DFT results

Ba$_{2}$LaSbO$_{6}$ [R$\bar{3}$, No. 148] by PBEsol → wavenumber of the lowest-lying optical phonon at the Brillouin zone centre (negative if imaginary) 34.40 cm-1
rock-salt MgS, pressurized to 15 GPa by PBEsol (remark: without LO-TO splitting) → maximum zone-center phonon frequency (no LO-TO splitting) 343 cm-1 [lab value: MgS (Fm-3m) at ambient pressure: highest zone-centre phonon 240 cm⁻¹ (infrared spectroscopy)]